Mn5Si3-type pentatitanium trisilicide; r²SCAN; isotropic shear modulus 102 GPa; isotropic Young's modulus 249 GPa; isotropic Poisson's ratio 0.219; elastic constant C11 300 GPa; elastic constant C66 91.8 GPa [expt.: shear modulus 96 GPa (single crystal, Hill average of elastic constants measured by resonance), Young's modulus 234 GPa (single crystal, Hill average of elastic constants measured by resonance), Poisson's ratio 0.22 (hexagonal D88 (Mn5Si3 type), single crystal, derived from measured single-crystal elastic constants), C11 285 GPa (hexagonal Ti5Si3, 298 K), C66 89.3 GPa (single crystal, rectangular parallelepiped resonance)]
monoclinic CuMnO2; LAK; isotropic shear modulus 46.8 GPa; isotropic Young's modulus 124 GPa; isotropic Poisson's ratio 0.324; elastic constant C11 113 GPa; elastic constant C12 55.0 GPa; elastic constant C13 73.5 GPa
half-Heusler GdPdBi; r2SCAN+rVV10; isotropic shear modulus 42.1 GPa; isotropic Young's modulus 109 GPa; isotropic Poisson's ratio 0.295; elastic constant C11 145 GPa; elastic constant C12 60.3 GPa; elastic constant C13 60.3 GPa [expt.: Young's modulus 102 GPa (half-Heusler, polycrystal, PEM)]
YAlO3 in Pnma; vdW-DF-cx; isotropic shear modulus 124 GPa; isotropic Young's modulus 308 GPa; isotropic Poisson's ratio 0.247; elastic constant C11 328 GPa; elastic constant C12 135 GPa
rhombohedral antimony telluride in R-3m; MS2; isotropic shear modulus 10.9 GPa; isotropic Young's modulus 23.9 GPa; isotropic Poisson's ratio 0.0987; elastic constant C11 62.7 GPa; elastic constant C12 13.8 GPa; elastic constant C13 1.8 GPa [expt.: shear modulus 18 GPa (polycrystal, 300 K, resonant ultrasound), Young's modulus 45 GPa (polycrystal, 300 K, resonant ultrasound)]
hcp osmium; revPBE; isotropic shear modulus 257 GPa; isotropic Young's modulus 632 GPa; isotropic Poisson's ratio 0.230; elastic constant C11 717 GPa; elastic constant C12 215 GPa; elastic constant C13 211 GPa [expt.: shear modulus 275.2 GPa (single crystal, Hill average of measured single-crystal constants), Young's modulus 620 GPa (hexagonal, 298 K), Poisson's ratio 0.253 (A3 (hcp)), C11 749.5 GPa (single crystal, 300 K), C12 229.9 GPa (single crystal, 300 K), C13 217.8 GPa (single crystal, 300 K)]
rock-salt CaO in Fm-3m; vdW-DF-cx; isotropic shear modulus 80.8 GPa; isotropic Young's modulus 196 GPa; isotropic Poisson's ratio 0.214; elastic constant C11 232 GPa; elastic constant C12 55.5 GPa; elastic constant C13 55.5 GPa [expt.: shear modulus 80.59 GPa (lime, 298 K), Young's modulus 200 GPa (ceramic), Poisson's ratio 0.218 (rock salt, single crystal, 298 K, Hill average from single-crystal constants, ultrasonic pulse), C11 224 GPa (cubic), C12 59 GPa (NaCl type, single crystal, 298 K)]
tetragonal holmium phosphate (HoPO4) in I41/amd; rev-vdW-DF2; isotropic shear modulus 66.6 GPa; isotropic Young's modulus 174 GPa; isotropic Poisson's ratio 0.309; elastic constant C11 288 GPa; elastic constant C12 30.8 GPa; elastic constant C13 99.5 GPa [expt.: Young's modulus 170 GPa (polycrystal, 98% dense), Poisson's ratio 0.299 (polycrystal, 98% dense)]
hexagonal Ti2InC in P63/mmc; revTPSS; isotropic shear modulus 108 GPa; isotropic Young's modulus 258 GPa; isotropic Poisson's ratio 0.194; elastic constant C11 305 GPa; elastic constant C12 70.5 GPa; elastic constant C13 61.2 GPa
α-Mg3Bi2 in P-3m1; r2SCAN0; isotropic shear modulus 17.2 GPa; isotropic Young's modulus 45.6 GPa; isotropic Poisson's ratio 0.325; elastic constant C11 74.9 GPa; elastic constant C12 37.4 GPa; elastic constant C13 21.1 GPa [expt.: shear modulus 13.4 GPa (resonant ultrasound spectroscopy), Young's modulus 36 GPa (by resonant ultrasound spectroscopy)]
half-Heusler titanium nickel tin in F-43m; LAK; isotropic shear modulus 77.0 GPa; isotropic Young's modulus 192 GPa; isotropic Poisson's ratio 0.248; elastic constant C11 231 GPa; elastic constant C12 74.9 GPa; elastic constant C13 74.9 GPa [expt.: shear modulus 67.5 GPa (half-Heusler, isotropic polycrystal, printed as c44, RUS), Young's modulus 171.6 GPa (half-Heusler, polycrystal, RUS), Poisson's ratio 0.271 (half-Heusler, polycrystal, hot-pressed)]
rock-salt barium sulfide in Fm-3m; HSEsol; isotropic shear modulus 27.1 GPa; isotropic Young's modulus 68.4 GPa; isotropic Poisson's ratio 0.261; elastic constant C11 106 GPa; elastic constant C12 18.4 GPa; elastic constant C13 18.4 GPa